Calculated properties

TlAg2(CO3)2 (space group P-1)
functional: DFT-r2SCAN
energy above hull (E_hull): 72 meV per atom
cohesive energy: 4.59 eV/atom
density: 5.48 g/cm³
formation enthalpy with spin-orbit coupling: -0.928 eV/atom

ScFe4Ru (space group F-43m)
functional: DFT-r2SCAN
real part of the dielectric function at 633 nm: -6.9
ε″(633 nm): 34

NaCd2InTe4 (space group I-42m)
functional: DFT-HSE06
calculated minimum direct energy gap: 1.76 eV
calculated band gap with SOC: 1.50 eV
calculated SOC-corrected minimum direct gap: 1.50 eV

Ti2Te3 (space group R-3m)
functional: r2SCAN+rVV10
lowest zone-centre optic mode frequency (negative when imaginary): 55.25 cm⁻¹

HgIr2S4 (space group Fd-3m)
functional: DFT-r2SCAN
avg. on-site spring constant k of Hg: 69 N/m
avg. on-site spring constant k of Ir: 335 N/m
avg. on-site spring constant k of S: 209 N/m

SbF3 (space group Pnma)
functional: r2SCAN+rVV10
cell volume per atom: 15.2 Å3/atom
experiment: SbF3 (Ama2): volume = 16.76 Å³/atom (diffraction)

YTaO4 (space group P21/c)
functional: DFT-r2SCAN
upper limit of the phonon spectrum: 870 cm⁻¹
centroid of the phonon DOS: 357 cm⁻¹
Debye temperature from the mean phonon frequency: 685 K
widest gap in the phonon density of states: 0 cm⁻¹
ZPVE: 66.4 meV per atom
specific heat at constant volume at 298 K: 0.343 J g⁻¹ K⁻¹

Y2SiO4S (space group Pbcm)
functional: DFT-r2SCAN
elastic tensor component C44: 61.0 GPa
elastic tensor component C55: 54.6 GPa
elastic tensor component C66: 74.8 GPa

Y2UO6 (space group Immm)
functional: r2SCAN shifted to the HSE06 gap
energy at which direct absorption first reaches 1 per micrometre: 3.85 eV
calculated absorption onset relative to the band gap: 0.75 eV
energy at which direct absorption first reaches 10 per micrometre: 4.06 eV
589 nm absorption coefficient due to k-conserving transitions: 0.00 per μm
ideal solar cell efficiency for a 0.5 μm thick absorber with direct absorption only: 0.7 %

Sr2GaGe3 (space group Cm)
functional: DFT-r2SCAN
Drude plasma frequency: 3.20 eV
vF,rms: 5.51 ×10⁵ m/s
ρλ: 27.4 ×10⁻¹⁶ Ω m²
smallest principal plasma frequency: 2.76 eV
largest intraband plasma frequency: 3.57 eV
resistivity scaling figure of merit ρλ for the best axis: 23.2 ×10⁻¹⁶ Ω m²

Cs2CdSn (space group Cmcm)
functional: DFT-r2SCAN
electron effective mass along a: 0.48 m0
electron m* (∥ c): 0.54 m0
b-axis electron effective mass: 0.68 m0

Mg(VO)4(PO4)4 (space group P1)
functional: r2SCAN+U
me*: 3.00 m0

RbCoH3 (space group P63/mmc)
functional: DFT-r2SCAN
electric field gradient (EFG) Vzz at hydrogen nuclei: -0.58 ×10²¹ V/m²
EFG asymmetry parameter η at the H site: 0.35
magnitude of e²qQ/h at the H site: 0.040 MHz
highest ν_NQR(H): 0.034 MHz

MAB phase Mo2AlB2 (space group Cmmm)
functional: DFT-r2SCAN
magnitude of e²qQ/h at the Al site: 1.52 MHz
highest ν_NQR(Al): 0.434 MHz
electric field gradient (EFG) Vzz at boron nuclei: -0.42 ×10²¹ V/m²
EFG asymmetry parameter η at the B site: 0.91
magnitude of e²qQ/h at the B site: 0.417 MHz
highest ν_NQR(B): 0.236 MHz

LaSc3O6 (space group R3)
functional: WC
calculated widest DOS gap near the Fermi level EF: 4.224 eV
calculated occupied-unoccupied gap: 4.224 eV

K(NH3)2S (space group C2/c)
functional: r2SCAN+rVV10
interband imaginary permittivity ε″ at 0.5 eV: 0.01
interband imaginary permittivity ε″ at 0.75 eV: 0.00
interband imaginary permittivity ε″ at 1 eV: 0.00
interband imaginary permittivity ε″ at 1.25 eV: 0.00
interband imaginary permittivity ε″ at 1.5 eV: 0.00
interband imaginary permittivity ε″ at 2 eV: 0.00

film of GeSe(100) (Pnma) on Bi2O2S(021) (Pnnm)
functional: r2SCAN+rVV10
work of separation: 0.487 J/m2
shortest nearest-neighbor distance across the interface: 1.92 Å

TaRu2Au (space group P4/mmm)
functional: DFT-r2SCAN
absorption cross section per unit volume of a small sphere in water from 400 to 700 nm: 6.8 μm²/μm³
absorption cross section per unit volume of a small sphere in water from 700 to 1350 nm: 3.4 μm²/μm³

ZnI2 (space group Ibam)
functional: HSE06+D3
net magnetization: 0.00 μ_B/atom

MoO3 (space group P21)
functional: r2SCAN+U
cell volume per atom: 15.0 Å3/atom
experiment: MoO3 (Pnma): volume = 12.69 Å³/atom (diffraction)

TaNbMo3 (space group I4mm)
functional: DFT-PBEsol
lowest zone-centre optic mode frequency (negative when imaginary): 101.6 cm⁻¹
phonon-limited in-plane resistivity ρab at 300 K: 4.855 μΩ·cm
e-ph resistivity at 300 K (I ∥ c): 6.277 μΩ·cm
λ: 0.296
electronic mean free path at T = 300 K: 16.86 nm

V2O3F3 (space group P1)
functional: r2SCAN+U
rigidity modulus: 45.5 GPa
Young's modulus E: 92.4 GPa
Poisson's ratio ν: 0.02
density: 3.46 g/cm³
bulk modulus (K): 25.5 GPa
universal anisotropy: 1.7

Ba2SrSc2O6 (space group I4/mmm), at 300 K
functional: DFT-r2SCAN
frequency below which phonons contribute 50% of κL in 100 nm grains: 99 cm⁻¹
frequency below which phonons contribute 90% of κL in 100 nm grains: 358 cm⁻¹

amorphous S0.51Ge0.39Si0.1
functional: r2SCAN with HSE06's shift
remark: a learned potential made the glass
index of refraction (n) for 1550 nm light: 2.957

B82-Zr2Al (space group P63/mmc), (0001) surface, ending in half a plane of Zr over ZrAl
functional: DFT-r2SCAN
isotropic part of the surface stress tensor (positive for tension): 1.2 N/m

HgSe (space group Pmmn)
functional: r2SCAN+rVV10
real part of the dielectric function at 633 nm: 11
ε″(633 nm): 9.8

PdAu2Zn2 (space group R-3m)
functional: DFT-r2SCAN
transition temperature Tc calculated with μ* set to 0.10: 0.00 K
transition temperature Tc calculated with μ* set to 0.16: 0.00 K

Au4Zn5 (space group I4/mmm)
functional: MS1
remark: doubtful: it includes the strain energy of another functional's geometry
ΔHf: -0.19 eV/atom

Ti2PtLiIn2 (space group P-6m2), on the lattice of Ti2PtPdIn2
functional: DFT-HSE06
DOS within ~0.2 eV of EF: 0.542 states/eV per atom

Na2Li3TlBr6 (space group C2/m)
functional: r2SCAN+rVV10
energy above hull (E_hull): 45 meV per atom
cohesive energy: 3.11 eV/atom
density: 4.19 g/cm³
formation enthalpy with spin-orbit coupling: -1.567 eV/atom

GaP, migration of the Ag interstitial, zinc-blende, charge state +1
functional: RPA+ on HSE06's orbitals
migration energy for three-dimensional diffusion: 0.37 eV

Ba2ZrF8 (space group Pnma)
functional: DFT-r2SCAN
density: 5.31 g/cm³
energy above the convex hull of competing phases: -22 meV per atom
cohesive energy: 5.74 eV/atom